Calculated properties

| Crystal | Space group | Case | experiment | Theory | Remark | Result |
|---|---|---|---|---|---|---|
| AgLiI₂ | No. 115 | - | - | r2SCAN+rVV10 | - | average volume per atom 33.2 Å³ per atom |
| V₂Fe₃SbO₁₂ | No. 9 | - | - | r2SCAN+U | - | average volume per atom 10.6 Å³ per atom |
| Zn₂SbI | No. 122 | - | - | r2SCAN+rVV10 | - | m*_DOS,e 0.13 m_e; electron effective mass in the lightest direction 0.14 m_e; m*_e along the heaviest axis 0.14 m_e; splitting between the lowest and next conduction bands at the conduction band minimum 0.86 eV; hole density-of-states effective mass 2.64 m_e; hole effective mass in the lightest direction 0.57 m_e |
| rock-salt scandium phosphide | - | - | volume 18.74 Å³/atom (diffraction) | DFT (PBEsol) | - | average volume per atom 18.1 Å³ per atom |
| AlLi₂Si | No. 194 | - | - | a learned potential, which relaxed it where DFT didn't | - | volume of the structure optimised with an ML potential alone 16.12 Å³ per atom; formation energy of the structure optimised solely with a machine-learnt potential -0.153 eV per atom; ML-predicted energy above hull at the ML-relaxed geometry 113 meV atom⁻¹ |
| Cu₂CsP | No. 166 | - | - | hybrid DFT (HSE06) | - | average volume per atom 29.3 Å³ per atom |
| InScN2 | P-4m2 | - | - | PET-OMat-S (machine-learned potential) | without LO-TO splitting | highest phonon wavenumber at q = 0 (without LO–TO splitting) 567 1/cm |
| epsilon-titanium hydride | - | - | TiH2 (Fm-3m): resistivity 71 μΩ cm (polycrystal, 298 K, AC impedance at 10 Hz) | DFT (PBEsol) | doubtful | bulk resistivity at room temperature 23.9 μΩ cm |
| K4H3I | Pm-3m | - | - | DFT (LDA) | - | mean electronic dielectric constant ε_∞ 2.960; polarization-averaged long-wavelength refractive index 1.720; linear birefringence (e-ray index minus o-ray index) 0.000 |
| Rb2Ag2F13 | C2 | - | - | DFT (r2SCAN) | - | calculated minimum direct band gap 1.96 eV |
| RbO₃Cl | No. 160 | - | - | B3LYP | - | calculated direct gap E_g,dir 7.211 eV |
| VScC₂ | No. 166 | - | - | r2SCAN, from the optical spectrum | - | ħω_p (Drude) 3.41 eV |
| BeGeN₂ | No. 115 | - | - | DFT (r2SCAN) | - | average volume per atom 9.2 Å³ per atom |
| LaO(OH) (lanthanum oxyhydroxide) | No. 4 | - | - | DFT (r2SCAN) | - | net spin moment 0.00 μB per atom |
| ZrWMoO₈ (zirconium tungsten molybdate) | No. 156 | - | - | r2SCAN+D4 | - | average volume per atom 16.1 Å³ per atom |
| TaAsCl | R3m | sheet, 2 layers | - | PBE+D3(BJ) | - | cleaving energy 0.55 J/m^2 |
| ScLiS₂ | No. 166 | under 8 GPa | - | DFT (PBEsol) | - | electron effective mass 0.42 m_e |
| LaSnPb2 | P4/mmm | - | - | DFT (LDA) | - | bulk elastic modulus 63 GPa |
| PtPdGe₂ | No. 26 | 1/1 SL | - | DFT (PBE) | - | average bond length from Pt to its 10 closest atoms 2.770 Å |
| monoclinic lithium sulfate | - | ε_[010] = -3%, uniaxial | Li2SO4 (P21/c): a = 8.474 Å (diffraction, on the paper's own axes); unstrained Li2SO4 (P21/c): density 2221 kg/m³ | DFT (PBE) | - | lattice parameter a 8.627 Å; b 4.858 Å; unit-cell parameter c 8.440 Å; D_calc 2.171 g/cm³; average nearest-neighbor distance 1.619 Å; distance from oxygen to the closest atom in its first coordination shell 1.488 Å |
| In₂Au | No. 14 | - | - | DFT (PBE) | - | net spin moment 0.00 μB per atom |
| CuAgK₂F₆ | No. 127 | - | - | DFT (r2SCAN) | - | net spin moment 0.00 μB per atom |
| KCd(CO3)F | P-6c2 | - | KCd(CO3)F (P-6m2): optical gap 5.11 eV (powder, diffuse reflectance) | GW (G₀W₀@r2SCAN) | - | calculated bandgap 6.25 eV |
| Ti (titanium) | No. 191 | ε_[112̄0] = +0.5%, uniaxial | - | spline MEAM (force field) | - | lowest zone-center optical phonon frequency (negative if imaginary) 132.0 1/cm |
| ScRhPd6 | Fm-3m | - | - | DFT (PBE) | - | net spin moment 0.00 μB per atom |
| Co₂LaSiB | No. 107 | - | - | DFT (r2SCAN) | - | net spin moment 0.00 μB per atom |
| body-centered cubic niobium | - | under 2 GPa | Nb (bcc, Im-3m) at ambient pressure: bulk modulus 170 GPa | PET-OMAD-S (machine-learned potential) | - | bulk elastic modulus 154 GPa |
| rhombohedral perovskite potassium niobate | - | - | KNbO3 (P4mm): volume 12.98 Å³/atom (diffraction) | RPBE | - | average volume per atom 14.0 Å³ per atom |
| NbCuKN₂ | No. 115 | - | - | DFT (PBEsol) | - | lattice parameter a 3.669 Å; unit-cell parameter c 6.224 Å; D_calc 4.432 g/cm³; average nearest-neighbor distance 2.215 Å; distance from potassium to the closest atom in its first coordination shell 2.851 Å; longest K bond length in the first coordination shell 3.112 Å |
| Sc₂B₂O₅F₂ | No. 121 | - | - | DFT (r2SCAN) | - | ΔH_f -3.31 eV per atom |
| MnGeO₂ | No. 15 | - | - | r2SCAN+U | - | D_calc 5.02 g/cm³; energy relative to competing phases 220 meV atom⁻¹ |
| Fr₂TeI₄Br₂ | No. 139 | - | - | r2SCAN+rVV10 | - | average volume per atom 42.5 Å³ per atom |